DFT results

## Pmmn Cu3Al(001)/P-4m2 Ga2AsP(100) [zincblende (110)] interface
r²SCAN+rVV10 results
remark: this method failed a lab check: work of separation
interfacial work of separation: 1.47 J/m2

## Sr3EuN2I2 [No. 156]
r²SCAN+rVV10 results
spin splitting between the valence band edges: 1.73 eV
energy separation between the spin-up and spin-down conduction band minima: 0.32 eV

## ZnGe2Cl6 [No. 15]
r²SCAN results
non-SOC r2SCAN band gap: 3.40 eV

## Ni2B [No. 140], uniaxial [001] strain of -1.2%
r²SCAN results
cell volume per atom: 8 Å³ per atom
observed: unstrained Ni2B (I4/mcm): volume = 8.82 Å³/atom (diffraction)

## TlAs4O6Br [No. 191]
r²SCAN+rVV10 results
E(VB) − E(VB−1): 0.54 eV

## BaAg2ScSe4 [No. 23]
r²SCAN+rVV10 results
silver 4d density of states at the Fermi energy per eV per silver atom: 0.20
barium 5d density of states at the Fermi energy per eV per barium atom: 0.027
scandium 3d density of states at the Fermi energy per eV per scandium atom: 0.14
selenium 4p density of states at the Fermi energy per eV per selenium atom: 0.35

## Pd3Cu2Zn [No. 123]
r²SCAN results
free-carrier plasma frequency: 5.92 eV
RMS Fermi velocity: 9.37 ×10⁵ m/s
resistivity–mean free path product (ρλ): 13.3 ×10⁻¹⁶ Ω m²
smallest intraband plasma frequency: 5.83 eV
highest plasma frequency ωp in any direction: 5.96 eV
ρ0λ along the best axis: 13.0 ×10⁻¹⁶ Ω m²

## NbV3W2 [No. 156]
r²SCAN results
density of electronic states g(E) within roughly 0.4 eV on either side of the Fermi level: 1.115 states/eV per atom
highest Γ-point phonon frequency of the simulation cell: 287.4 cm-1
ΔH_mix relative to V2W (P-3m1) and Nb2W (P-3m1): 33.55 meV/atom

## Y3Ag3TeS8 [R-3m]
r²SCAN results
remark: without LO-TO splitting
maximum zone-center phonon frequency (no LO-TO splitting): 291 cm-1

## Cd2TeSe [No. 156], conduction electrons
r²SCAN + spin-orbit coupling results
remark: The undoped crystal's own electrons and holes change the coefficient by 10 μV/K or more up to 10¹⁸ per cm³ at 900 K, and the second set's often at heavier doping and lower temperature too. Those values hang on the gap, and on giving electrons and holes the same relaxation time. r2SCAN usually makes a gap too narrow. HSE06 gives these bands a gap of 0.78 eV
thermoelectric power at 900 K and a carrier density of 1e+18 cm⁻³: -236 μV K⁻¹
thermoelectric power at 900 K and a carrier density of 1e+19 cm⁻³: -174 μV K⁻¹
thermoelectric power at 900 K and a carrier density of 1e+20 cm⁻³: -65 μV K⁻¹

## BiGa2SbO8 [No. 65]
r²SCAN results
mh* (∥ a): 1.2 m_0
hole effective mass along [010]: 1.7 m_0
hole effective mass along [001]: 2.0 m_0

## WTaSi2C4 [No. 156]
vdW-DF-cx results
remark: doubtful: it includes the strain energy of another functional's geometry
formation energy: 0.1 eV per atom

## C24H26Cd2N4O10 [No. 2]
r²SCAN+rVV10 results
formation energy: -0.4 eV per atom

## hawleyite (CdS)
Boltzmann equation in r²SCAN results
fractional contribution of intermode tunnelling to κph at T = 300 K from the phonon Boltzmann equation in r2SCAN: 0.69 %
highest-to-lowest directional ratio of lattice thermal conductivity κl at 300 K obtained by solving the BTE with r2SCAN force constants: 1.00
κ_lat along the lowest-conductivity axis (T = 300 K, BTE, r²SCAN): 15.21 W/m·K
⟨Γ/ω⟩ (phonon BTE, r2SCAN, 300 K): 0.80 %
κl,avg (300 K, phonon BTE, r2SCAN): 15.21 W/m·K
observed: CdS (P63mc): thermal conductivity = 20 W/(m K) (283 K, handbook value)

## Ca5Au2O8 [No. 139]
MACE-MPA-0 (machine-learned potential) results
lowest zone-center optical phonon frequency (negative if imaginary): -49.89 cm-1

## Ba2Cu2O5 [No. 33]
r²SCAN results
electronic part of the relative permittivity (εel): 5.14
lattice contribution to the permittivity ε_latt: 6.20
optical refractive index: 2.27
Δn: 0.649
R (below Eg): 0.150
electronic polarizability volume: 21.0 Å³ per formula unit

## baddeleyite-type ScOF
r²SCAN results
stiffness coefficient c11: 241 GPa
stiffness coefficient c12: 105 GPa
stiffness coefficient c13: 92.0 GPa
stiffness coefficient c22: 309 GPa
stiffness coefficient c23: 92.0 GPa
stiffness coefficient c33: 288 GPa

## Cs2Pb2TeS2 [No. 12]
r²SCAN+rVV10 results
cell volume per atom: 41 Å³ per atom

## Y2S3 [No. 62], 300 K
r²SCAN results
κL: 3.7 W/m·K
κL (isotopically pure): 3.7 W/m·K
κph with boundary scattering for 100 nm grains: 2.8 W/m·K
lattice heat diffusivity: 2.1 mm²/s
isochoric heat capacity per unit volume: 1.76 MJ/(m³ K)
Cv-weighted anharmonic phonon linewidth as % of frequency: 1.6

## Sr2BiAlS5 [Cmc21]
r²SCAN results
longitudinal piezoelectric e constant maximised over direction: 0.38 C/m2
longitudinal piezoelectric d constant maximised over direction: 4.7 pC/N
maximum piezoelectric strain constant in shear: 11.3 pC/N
magnitude of the piezoelectric charge constant under hydrostatic pressure: 1.7 pC/N
largest longitudinal open-circuit electric field per unit uniaxial stress: 22.2 mV m/N
maximum thickness-mode electromechanical coupling coefficient k_t²: 0.7 %

## Rb2CdZnP2 [P-6m2]
r²SCAN+rVV10 shifted to the HSE06 gap results
long-wavelength refractive index: 2.69
electronic part of the relative permittivity (εel): 7.22
n(589 nm): 2.95
optical anisotropy Δn in the long-wavelength limit: 0.739
birefringence (λ = 589 nm): 0.908

## MgCdO2 [No. 160]
GGA-PBEsol results
Hill-averaged shear modulus GH: 28.36 GPa
modulus of elasticity (Hill average): 78.25 GPa
elastic stiffness constant C11: 149.5 GPa
elastic stiffness constant C12: 78.64 GPa
elastic stiffness constant C13: 80.47 GPa

## Be4Te3Se [No. 215]
HSE results
calculated minimum direct band gap: 2.68 eV

## LaMgCo2Ge2 [P4mm]
r²SCAN results
lanthanum 5d density of states at the Fermi energy per eV per lanthanum atom: 0.72
lanthanum 4f density of states at the Fermi energy per eV per lanthanum atom: 0.062
cobalt 3d density of states at the Fermi energy per eV per cobalt atom: 0.66
germanium 4s density of states at the Fermi energy per eV per germanium atom: 0.023
germanium 4p density of states at the Fermi energy per eV per germanium atom: 0.36

## low-temperature 2H-BaMnO3, 300 K
r²SCAN+U results
100 × F_cubic/F_harmonic at classical thermal displacements: 15
four-phonon scattering as a percentage of all scattering of heat-carrying phonons: 13
percentage contribution of tunneling to thermal conductivity: 5

## TlScTe2 [No. 166]
r²SCAN results
B0: 37 GPa

## thortveitite-type Ca2As2O7 [C2/m], (110) surface, 11.1 Å film
HISS results
remark: doubtful: the cells may differ in a second way, such as a distortion that only some of them made, so their differences needn't come from the stated change
CBM depth below vacuum: 1.8 eV

## AgRhSnS4 [No. 74]
r²SCAN results
vibrational free energy at 50 K: 40 meV/atom
vibrational free energy at 100 K: 37 meV/atom
vibrational free energy at 200 K: 22 meV/atom
vibrational free energy at 298 K: -3 meV/atom
vibrational free energy at 600 K: -122 meV/atom
vibrational free energy at 1000 K: -337 meV/atom

## Ba4NS [No. 12]
r²SCAN+rVV10 results
closest Ba–N contact distance: 2.74 Å
closest Ba–S contact distance: 3.08 Å

## Li4Sr3Sb4 [No. 71]
r²SCAN+rVV10 results
free-carrier plasma frequency: 1.09 eV
RMS Fermi velocity: 3.53 ×10⁵ m/s
resistivity–mean free path product (ρλ): 158 ×10⁻¹⁶ Ω m²
smallest intraband plasma frequency: 0.37 eV
highest plasma frequency ωp in any direction: 1.59 eV
ρ0λ along the best axis: 79.7 ×10⁻¹⁶ Ω m²

## β-Sb2Te3
r²SCAN+rVV10 results
DOS(EF): 0.28 per eV per atom

## AuCuF6 [P21/c]
PBEsol+DMFT results
calculated energy band gap: 0.0 eV